Calculated properties

When MoNi2Si2 [#127] is calculated with PBEsol, the bulk modulus K is 231 GPa.

When CsZn4SbO7 [P63mc] is calculated with r2SCAN + SOC, the spin-orbit-induced spin splitting in the valence band is 8 meV and the CB spin splitting is 0.00 meV.

We ran r²SCAN on MgW2Rh9 [#123] and found that its bare Drude plasma energy is 5.03 eV, its unscreened plasma energy (minimum over polarisation directions) is 4.23 eV, its percentage of solar radiation absorbed by an opaque slab is 32 %, its daylight transmittance of a 10 nm film is 8 %, its hyperbolic window width is 0.00 eV and its interband ε_2 averaged over 800–2500 nm is 54.

When KTl2F7 [#65] is calculated with r²SCAN, the energy separation between the two highest valence bands is 0.01 eV.

When Sb on Ge's site in Cd2SnGeP4 [I-4] (in the growth that favours it most) is calculated with r2SCAN with HSE06 band edges, the defect formation energy at mid-gap is 0.92 eV.

We ran r²SCAN on interstitial S (S_i) in Zr3PbO [#63] (remark: with one O atom pushed out of its site) and found that its volume change on inserting one S atom is 27.8 Å3.

When Cs2PbPdCl6 [#225] is calculated with HSE06, the mean density of states in a window of roughly ±0.4 eV centred on E_F is 0.331 states/eV per atom.

We ran PET-OMAD-S (machine-learned potential) on ordered Cd0.6Zn0.4Te [#8] and found that its Voigt–Reuss–Hill shear modulus is 16.76 GPa, its Hill Young's modulus E_H is 44.52 GPa, its isotropic Poisson ratio (VRH) is 0.328, its v_L (polycrystal) is 3.359 km/s, its speed of sound (shear waves, polycrystal) is 1.698 km/s and its Θ_D (elastic) is 179.2 K.

We ran r²SCAN on TaCrAlC [#186] and found that its (ρλ)_max (worst transport axis) is 51.9 ×10⁻¹⁶ Ω m².

When ZrTaRu [#63] is calculated with r²SCAN, the average Bader volume per Zr atom is 13.5 Å3, the average Bader volume per Ta atom is 17.7 Å3 and the average Bader volume per Ru atom is 21.6 Å3.

When electrons in Ag2HgGeTe2Se2 [C2] is calculated with r2SCAN + SOC (remark: The undoped crystal's own electrons and holes change the coefficient by 10 μV/K or more up to 10¹⁸ per cm³ at 600 K and up to 10¹⁹ at 900 K, and the second set's often at heavier doping and lower temperature too. Those values hang on the gap, and on giving electrons and holes the same relaxation time. r2SCAN usually makes a gap too narrow. HSE06 gives these bands a gap of 0.46 eV), the maximum PF/τ at 300 K with a Seebeck coefficient of at least 100 μV/K in magnitude is 1.0 ×10¹⁰ W/(m K² s) and the maximum PF/τ at 600 K with a Seebeck coefficient of at least 100 μV/K in magnitude is 16 ×10¹⁰ W/(m K² s).

When Sr(001) on TiC(001) (rock salt structure) is calculated with r2SCAN+rVV10, the work of interfacial separation per unit area is 1.28 J/m², the metal–substrate work of adhesion W_a (not exceeding 2σ_metal) is 0.837 J/m², the contact angle θ is 0 deg and the film–substrate separation is 2.58 Å.

We ran r2SCAN + SOC on holes in CsBiO2 [C2/c] and found that its Seebeck coefficient at 300 K and a carrier concentration of 1e+18 cm⁻³ is 697 μV K⁻¹, its Seebeck coefficient at 300 K and a carrier concentration of 1e+19 cm⁻³ is 499 μV K⁻¹, its Seebeck coefficient at 300 K and a carrier concentration of 1e+20 cm⁻³ is 303 μV K⁻¹ and its Seebeck coefficient at 300 K and a carrier concentration of 1e+21 cm⁻³ is 125 μV K⁻¹.

We ran r2SCAN+DMFT at 600 K with a fixed double counting on TiMo3Mn6Ge2 [#156] (double counting: fixed, bands: r2scan, kelvin: 600) and found that its smaller of the magnetic-ion shares of the valence and conduction band edge states in DMFT, taken as 0 when no gap exists or a wide band sets it is 0.00 %.

When SbAsS2F2 [#31] is calculated with HSE06+D3(BJ), the m_e* is 0.46 mₑ.

We ran HSE06 on interstitial F (F_i) diffusion in zircon-type ZrSiO4 (+1 charge state) (remark: At the highest saddle the closed shell isn't the lowest electronic state; this method missed its lab check) and found that its migration barrier along [0 1 0] is 2.33 eV.

When n-type conduction in CdSnSbP [#24] is calculated with HSE06 + SOC, the maximum PF/τ at 300 K with a Seebeck coefficient of at least 100 μV/K in magnitude is 0.72 ×10¹⁰ W/(m K² s) and the maximum PF/τ at 600 K with a Seebeck coefficient of at least 100 μV/K in magnitude is 2.2 ×10¹⁰ W/(m K² s).

We ran r²SCAN on In2Rh3O8 [#12] and found that its relative change in magnetic moment per unit volumetric strain, (dM/M)/(dV/V) is 0.13 and its bulk modulus is 170 GPa.

When ZrPdCuAl [P63mc] is calculated with r²SCAN, the interband ε_2 averaged over 800–2500 nm is 24.

We ran PBEsol on monoclinic zinc tungstate (under uniaxial strain of -2.4% in the [001] direction) (remark: without LO-TO splitting) and found that its maximum zone-center phonon frequency (no LO-TO splitting) is 882 1/cm. Experimentally, unstrained ZnWO4 (P2/c) has a highest zone-centre phonon of 906.9 cm⁻¹ (Raman scattering).

When Th2MnC4 [#72] is calculated with r²SCAN, the E_f is -0.31 eV/atom.

We ran r²SCAN on NiTe2 [Pa-3] and found that its elastic stiffness constant C11 is 113 GPa, its elastic stiffness constant C12 is 18.5 GPa and its elastic stiffness constant C44 is 43.7 GPa.

When Sc8Zr2ZnHg [I4/mmm] (+2% uniaxial strain along [110]) is calculated with HSE12s, the calculated energy band gap is 0.00 eV.

When the (1 1 0) surface plane of W8Mo [#139] (6.7 Å thick layer) is calculated with PET-OMat-S (machine-learned potential), the specific surface energy is 3.20 J/m².

We ran r²SCAN on La2Au4ZnSi3 [#115] and found that its interband ε_2 averaged over 800–2500 nm is 26.

We ran HSE06 on Ca replacing Y (Ca_Y) (next to 6 Ag and 4 Au) in Y2AuAg3 [#99] (1 out of 8) and found that its mean density of states in a window of roughly ±0.4 eV centred on E_F is 0.308 states/eV per atom.

When Ni2MnCl6 [C2/m] is calculated with r2SCAN+U+rVV10, the volume per atom is 20.9 Å³/atom.

When La2RhIr4B4 [Fmmm] is calculated with r²SCAN, the DOS at the Fermi level is 0.28 per eV per atom.

When Re4Si7 [Cm] is calculated with HSE06 + SOC, the n_i(300 K) is 5.7e+16 cm^-3, the n_i(600 K) is 2.7e+18 cm^-3 and the n_i(900 K) is 1.4e+19 cm^-3.

When Na3Tl3MnI8 [#166] is calculated with r2SCAN+U+rVV10, the energy above the hull (EAH) is 39 meV atom⁻¹, the density is 5.03 g/cm^3 and the ΔH_f (incl. SOC) is -0.972 eV/atom.

When ordered Sc1.5In0.5N [#194] is calculated with r²SCAN, the volume per atom is 15.1 Å³/atom.

When Ba2BeNpS5 [#36] is calculated with r2SCAN+rVV10, the beryllium electric field gradient (V_zz) is -0.43 ×10²¹ V/m², the (V_xx − V_yy)/V_zz at the Be site is 0.18, the absolute value of the nuclear quadrupole coupling constant of beryllium is 0.552 MHz and the highest NQR transition frequency for Be is 0.278 MHz.